PdCu4Ge (C2/m) | HSE06 | theoretical bandgap 0.00 eV
Sr2Al2SiO7 (P2_1) | HSE06 | theoretical bandgap 6.00 eV; vs expt.: Sr2Al2SiO7 (tetragonal, P-421m): optical gap 5.72 eV (powder, host absorption edge, undoped, diffuse reflectance)
HgPo (Fm-3m) | HISS | theoretical bandgap 0.00 eV
tetragonal strontium titanium trioxide (I4/mcm) | PBE0 | theoretical bandgap 4.19 eV; vs expt.: band gap 3.22 eV (perovskite, single crystal, 8 K, photoluminescence)
Sc3SnTe2 (C2/m) | r2SCAN+rVV10 | theoretical bandgap 0.00 eV
AgPdSe4 (P2/c) | HSE06 | theoretical bandgap 0.00 eV
LuZn3As3 (P6_3/mmc) | r2SCAN | theoretical bandgap 0.47 eV
CaMgZr2O6 (Pmn21) | B1WC | theoretical bandgap 5.54 eV
Pb2CdS2Se (Cm), +2% biaxial strain in the (001) plane | mBEEF | theoretical bandgap 1.65 eV
SrCu6F8 (R-3), +2.25% biaxial strain in the (0001) plane | evGW0@r2SCAN | theoretical bandgap 1.91 eV
KBaP (F-43m) | HSE06 | theoretical bandgap 1.77 eV
CH4N2Te (Pnma) | evGW0@r2SCAN | theoretical bandgap 5.00 eV